Computed values

formula & space group & functional & result & experiment \\
\hline
TiAl3-type Pd$_{3}$Ta & - & PBEsol with spin–orbit coupling & unscreened plasma frequency 4.4 eV; root-mean-square Fermi velocity 0.57 ×10⁶ m/s; logarithmic average phonon frequency ω$_{log}$ 16 meV; ħω̄_2 18 meV; product λ⟨ω²⟩ of electron-phonon coupling strength and mean-square phonon energy 53 meV²; phonon energy ħω where cumulative λ(ω) reaches λ/2 16 meV & - \\
Ti$_{5}$S$_{4}$ & I4/m & r2SCAN & unscreened plasma frequency 2.4 eV; root-mean-square Fermi velocity 0.19 ×10⁶ m/s; DOS at E$_{F}$ summed over both spin channels 0.98 per eV per atom; electron-phonon coupling strength 0.78; λ$_{tr}$ 0.77; phonon energy at 50% of the integrated transport EPC strength λ$_{tr}$ 25 meV & - \\
rock-salt hafnium nitride & Fm-3m & PBEsol with spin–orbit coupling & unscreened plasma frequency 9.2 eV; root-mean-square Fermi velocity 1.11 ×10⁶ m/s; logarithmic average phonon frequency ω$_{log}$ 26 meV; ħω̄_2 39 meV; product λ⟨ω²⟩ of electron-phonon coupling strength and mean-square phonon energy 1100 meV²; phonon energy ħω where cumulative λ(ω) reaches λ/2 19 meV & HfN (Fm-3m): plasma energy 7.3 eV (film, 295 K, Drude-Lorentz fit to published optical spectra) \\
rutile-type iridium oxide & - & r2SCAN & unscreened plasma frequency 3.9 eV; root-mean-square Fermi velocity 0.37 ×10⁶ m/s; logarithmic average phonon frequency ω$_{log}$ 48 meV; ħω̄_2 64 meV; product λ⟨ω²⟩ of electron-phonon coupling strength and mean-square phonon energy 690 meV²; phonon energy ħω where cumulative λ(ω) reaches λ/2 70 meV & - \\
Ga$_{2}$Sc$_{2}$Te & R-3m & r2SCAN & unscreened plasma frequency 2.4 eV; root-mean-square Fermi velocity 0.54 ×10⁶ m/s; logarithmic average phonon frequency ω$_{log}$ 19 meV; ħω̄_2 22 meV; product λ⟨ω²⟩ of electron-phonon coupling strength and mean-square phonon energy 51 meV²; phonon energy ħω where cumulative λ(ω) reaches λ/2 23 meV & - \\
gadolinium nickel borocarbide & I4/mmm & PBEsol & ħω_p (majority spin) 3.3 eV; majority-spin density of states at the Fermi level 0.22 per eV per atom; majority-spin electron–phonon coupling constant λ 0.44; λ$_{tr}$ (majority spin) 0.48; ω$_{p}$ for minority-spin electrons 3.1 eV; minority-spin electronic density of states N_↓(E$_{F}$) 0.33 per eV per atom & - \\
Pd$_{2}$B & Pnnm & r2SCAN & unscreened plasma frequency 5.8 eV; root-mean-square Fermi velocity 0.79 ×10⁶ m/s; DOS at E$_{F}$ summed over both spin channels 0.27 per eV per atom; electron-phonon coupling strength 0.33; λ$_{tr}$ 0.35; phonon energy at 50% of the integrated transport EPC strength λ$_{tr}$ 11 meV & - \\
In$_{2}$Cu$_{3}$PdZr$_{2}$ & P-4m2 & r2SCAN & ħω_p,a 4.0 eV; plasma frequency ω$_{p}$ along c 4.0 eV & - \\
V4AuGaC2 & P-6m2 & r2SCAN & ħω_p,a 3.8 eV; plasma frequency ω$_{p}$ along c 2.2 eV & - \\
Zr$_{4}$C$_{2}$SbSe & P-6m2 & r2SCAN & ħω_p,a 4.3 eV; plasma frequency ω$_{p}$ along c 2.2 eV & - \\
W$_{3}$Ta & P4/mmm & r2SCAN & unscreened plasma frequency 6.7 eV; root-mean-square Fermi velocity 0.92 ×10⁶ m/s; logarithmic average phonon frequency ω$_{log}$ 18 meV; ħω̄_2 20 meV; product λ⟨ω²⟩ of electron-phonon coupling strength and mean-square phonon energy 63 meV²; phonon energy ħω where cumulative λ(ω) reaches λ/2 20 meV & - \\
Al$_{3}$Pt$_{2}$ & P-3m1 & PBEsol with spin–orbit coupling & unscreened plasma frequency 5.2 eV; root-mean-square Fermi velocity 0.96 ×10⁶ m/s; logarithmic average phonon frequency ω$_{log}$ 20 meV; ħω̄_2 27 meV; product λ⟨ω²⟩ of electron-phonon coupling strength and mean-square phonon energy 130 meV²; phonon energy ħω where cumulative λ(ω) reaches λ/2 18 meV & - \\
Ga$_{5}$Pd & I4/mcm & r2SCAN & unscreened plasma frequency 5.1 eV; root-mean-square Fermi velocity 0.93 ×10⁶ m/s; DOS at E$_{F}$ summed over both spin channels 0.20 per eV per atom; electron-phonon coupling strength 0.50; λ$_{tr}$ 0.49; phonon energy at 50% of the integrated transport EPC strength λ$_{tr}$ 10 meV & electron–phonon coupling constant 0.49 (single crystal, by McMillan's formula, inverted McMillan formula) \\
MoRh2Zn & P4/mmm & r2SCAN & ħω_p,a 6.6 eV; plasma frequency ω$_{p}$ along c 6.3 eV & - \\
MgAg2Cd & Fm-3m & r2SCAN & unscreened plasma frequency 8.7 eV; root-mean-square Fermi velocity 1.44 ×10⁶ m/s; DOS at E$_{F}$ summed over both spin channels 0.26 per eV per atom; electron-phonon coupling strength 0.29; λ$_{tr}$ 0.30; phonon energy at 50% of the integrated transport EPC strength λ$_{tr}$ 8.3 meV & - \\
Pt5TlSi & P4/mmm & r2SCAN & unscreened plasma frequency 4.6 eV; root-mean-square Fermi velocity 0.54 ×10⁶ m/s; logarithmic average phonon frequency ω$_{log}$ 9.1 meV; ħω̄_2 13 meV; product λ⟨ω²⟩ of electron-phonon coupling strength and mean-square phonon energy 60 meV²; phonon energy ħω where cumulative λ(ω) reaches λ/2 8.7 meV & - \\